Calculated properties

NiAs-type MnO (P6₃/mmc, No. 194) | r²SCAN+U | average volume per atom 11.0 Å^3/atom [measured: MnO (Fm-3m): volume 10.96 Å³/atom (diffraction)]